DFT results

r2SCAN meta-GGA run on Sr4Ti3O10 (space group I4/mmm) finished: lowest optical phonon at the zone centre (negative if imaginary) = 37.49 cm⁻¹, mean electronic relative permittivity = 5.095, long-wavelength refractive index (mean over directions) = 2.257, birefringence (extraordinary less ordinary index) = -0.039 [experiment: electronic permittivity = 4.7 (powder, infrared reflectivity fit)]
r2SCAN+rVV10 run on KAgCmTe3 (space group #63) finished: mean Bader basin volume (K) = 21.8 Å³, mean Bader basin volume (Ag) = 22.6 Å³, mean Bader basin volume (Cm) = 21.4 Å³, mean Bader basin volume (Te) = 42.8 Å³
r2SCAN+U run on monoclinic cerium tantalate finished: electrons per atom (filled shells, Ce 5d) = 1.1, band centre from the valence band top (filled shells, Ce 5d) = -5.34 eV, electrons per atom (filled shells, Ce 4f) = 1.2, band centre from the valence band top (filled shells, Ce 4f) = -0.42 eV, electrons per atom (filled shells, Ta 5d) = 2.3, band centre from the valence band top (filled shells, Ta 5d) = -6.31 eV
r2SCAN meta-GGA run on Fr2YbF6 (space group #189) finished: energy above hull = 73 meV/atom, density = 7.22 g/cm³, formation energy with spin-orbit coupling = -3.101 eV/atom
r2SCAN with HSE06 band edges run on lead uranate (space group #57), substitutional chlorine on the oxygen site, site 8e at 0.3 0.09 0.58 finished: emission width at 300 K (hole capture at charge 0) = 0.58 eV
r2SCAN meta-GGA run on Mg3ZrO5 (space group Pmma) finished: volume = 11.0 Å³ per atom
r2SCAN meta-GGA run on KLiCdO2 (space group #12) finished: mean Bader basin volume (K) = 19.8 Å³, mean Bader basin volume (Li) = 3.0 Å³, mean Bader basin volume (Cd) = 19.4 Å³, mean Bader basin volume (O) = 17.0 Å³
r2SCAN with HSE06 band edges run on lithium hexafluorotantalate (space group #148), substitutional sulfur on the fluorine site (remark: further charges may be stable) finished: zero phonon line (hole capture at charge -1) = 5.65 eV, relaxation energy (hole capture at charge -1) = 1.45 eV, mean phonon energy (hole capture at charge -1) = 55 meV, lower bound on the Huang Rhys factor (hole capture at charge -1) = 26.4, emission peak if radiative (hole capture at charge -1) = 4.20 eV
r2SCAN meta-GGA run on Mg4Nb2O9 (space group P-3c1) finished: lattice constant a = 5.158 Å, lattice constant c = 14.008 Å [experiment: a = 5.171 Å (Nb2Mn4O9 type)]
r2SCAN+rVV10 run on gallium selenide monolayer in contact with copper(111) finished: unrelaxed work of separation = 0.658 J/m², spacing = 2.508 Å, work function of the contact = 4.962 eV, change of vacuum level on adding the sheet = -0.937 eV
GW (G0W0 from PBE) run on Sr4SnTe5 (space group I4/mmm), -1.5% uniaxial strain along [001] finished: computed band gap = 1.23 eV
r2SCAN+rVV10 run on Cs4RhO4 (space group #87) finished: energy above hull = 8 meV/atom, cohesive energy = 3.59 eV/atom, density = 5.42 g/cm³